{"compound": "orthorhombic Mo2 N5 Nb2 Zr1", "space_group": "No. 44", "method": "r²SCAN", "density of states within about 0.2 eV of the Fermi level [states/eV per atom]": 0.399}
{"compound": "monoclinic molybdenum diphosphide (MoP2)", "space_group": "No. 12", "method": "r²SCAN+rVV10", "energy of formation [eV per atom]": -0.55}
{"compound": "rhombohedral Ge2 Pd1 S2", "space_group": "No. 148", "method": "r²SCAN", "density [g/cm³]": 5.16, "cohesive energy [eV/atom]": 3.87, "states at Fermi level [per eV per atom]": 0.127}
{"compound": "AlSeCl", "space_group": "Pnma", "method": "r²SCAN+rVV10", "highest vibration at Γ, without the longitudinal shift [cm⁻¹]": 553, "strongest Raman line between 120 and 400 cm⁻¹ [cm⁻¹]": 188, "scattering efficiency of the strongest Raman line between 120 and 400 cm⁻¹ [10⁻⁹ per cm and steradian]": 518.3, "scattering efficiency of all the Raman lines between 120 and 400 cm⁻¹, longitudinal ones aside [10⁻⁹ per cm and steradian]": 618.6, "share of the strongest Raman line between 120 and 400 cm⁻¹ in the spectrum's area [%]": 58}
{"compound": "NaAl(SO4)2", "space_group": "C2/m", "method": "r²SCAN", "density [g/cm³]": 2.89, "energy above competing phases [meV/atom]": -5, "cohesive energy [eV/atom]": 4.79, "measured": "density = 2.85 g/cm³ (monoclinic)"}
{"compound": "InTe", "space_group": "Fm-3m", "system": "at 8 GPa", "method": "PBEsol", "density of states within about 0.2 eV of the Fermi level [states/eV per atom]": 0.390, "mean Fermi velocity [10⁵ m/s]": 11.63, "Drude plasma energy (mean over directions) [eV]": 7.676, "resistivity times mean free path, ρλ (mean over directions) [10⁻¹⁶ Ω m²]": 10.70}
{"compound": "monoclinic Al5 Ce4 Ni15", "space_group": "No. 10", "method": "r²SCAN", "energy of formation [eV per atom]": -0.47}
{"compound": "trigonal Ba1 I6 La1 Tl1", "space_group": "No. 149", "method": "r²SCAN", "density [g/cm³]": 3.83, "energy above competing phases [meV/atom]": 55, "cohesive energy [eV/atom]": 3.33}
{"compound": "orthorhombic As1 Cu1 Se2", "space_group": "No. 62", "method": "r²SCAN+rVV10", "calculated band gap [eV]": 0.32}
{"compound": "zircon-type lutetium(III) phosphate", "method": "PBEsol", "elastic constant C44 [GPa]": 81.56, "Poisson's ratio (Hill average)": 0.301, "longitudinal speed of sound in a polycrystal [km/s]": 6.231, "transverse speed of sound in a polycrystal [km/s]": 3.325, "elastic Debye temperature [K]": 490.6, "measured": "C44 = 84.6 GPa (Brillouin scattering), Poisson's ratio = 0.31 (Hill average of elastic constants measured by Brillouin scattering), longitudinal speed of sound = 6.396 km/s (single crystal, Hill average of earlier measured single-crystal elastic constants), transverse speed of sound = 3.35 km/s (as a Hill average, from the elastic constants), Debye temperature = 495.1 K (single crystal, from elastic constants)"}
{"compound": "orthorhombic Mo1 N2 Ti3", "space_group": "No. 44", "system": "(100)-oriented surface, film thickness 4.1 Å", "method": "PBE", "remark": "doubtful: it includes the strain energy of another functional's geometry", "surface energy [J/m²]": 1.67}
{"compound": "B11 TiAg", "system": "+1.5% equibiaxial strain in (001)", "method": "PBEsol", "lattice constant a [Å]": 2.910, "lattice constant c [Å]": 7.936, "density [g/cm³]": 7.695, "mean distance to the nearest neighbour [Å]": 2.826, "shortest distance from Ag to its first shell of neighbours [Å]": 2.883, "longest distance from Ag to its first shell of neighbours [Å]": 2.910, "measured": "unstrained TiAg (P4/nmm): a = 2.903 Å"}
{"compound": "tetragonal Hg2 Li1 Mg2", "space_group": "No. 127", "method": "r²SCAN", "volume [Å³ per atom]": 21.3}
{"compound": "tetragonal Mg1 Os1 Si1", "space_group": "No. 107", "method": "r²SCAN", "calculated band gap [eV]": 0.09}
{"compound": "orthorhombic Cu1 Ga1 Mg1", "space_group": "No. 38", "method": "r²SCAN", "volume [Å³ per atom]": 15.5}
{"compound": "PbCl2", "space_group": "Fm-3m", "method": "r²SCAN+rVV10", "density [g/cm³]": 5.48, "energy above competing phases [meV/atom]": 34, "cohesive energy [eV/atom]": 3.34, "measured": "PbCl2 (Pnma): cohesive energy = 2.74 eV per atom (heats of formation); PbCl2 (cotunnite, Pnma): density = 5.9 g/cm³"}
{"compound": "rhombohedral C3 Mo1 Ti1 W1", "space_group": "No. 160", "method": "r²SCAN", "energy above competing phases [meV/atom]": 7, "states at Fermi level [per eV per atom]": 0.11}
{"compound": "cubic barium manganese trioxide (BaMnO3)", "space_group": "No. 221", "method": "r²SCAN", "density [g/cm³]": 6.73, "energy above competing phases [meV/atom]": 149, "cohesive energy [eV/atom]": 5.23, "measured": "BaMnO3 (β, hexagonal, P63/mmc): density = 6.11 g/cm³ (X-ray density)"}
{"compound": "monoclinic Co1 In2 Na3 O6", "space_group": "No. 12", "system": "(010)-oriented surface, film thickness 14.1 Å", "method": "r²SCAN", "calculated smallest direct gap [eV]": 1.292}
{"compound": "orthorhombic Cl2 H1 Sb1", "space_group": "No. 62", "method": "r²SCAN+D4", "density [g/cm³]": 3.23, "energy above competing phases [meV/atom]": 95}
{"compound": "monoclinic Pd1 Pt1 Se2 Sn2", "space_group": "No. 4", "method": "r²SCAN+rVV10", "volume [Å³ per atom]": 20.8}
{"compound": "cubic Pd1 Rh3", "space_group": "No. 221", "method": "PET-OMAD-S (machine-learned potential)", "transverse speed of sound in a polycrystal [km/s]": 3.237, "elastic Debye temperature [K]": 448.9}
{"compound": "theta-Al2Cu", "system": "at p = 6 GPa", "method": "LDA", "calculated band gap [eV]": 0.00, "measured": "Al2Cu (Al2Cu type, I4/mcm) at ambient pressure: band gap = 0 eV (a metal, no gap)"}
{"compound": "ε-silver vanadium oxide", "method": "r²SCAN+rVV10", "energy of formation [eV per atom]": -2.15}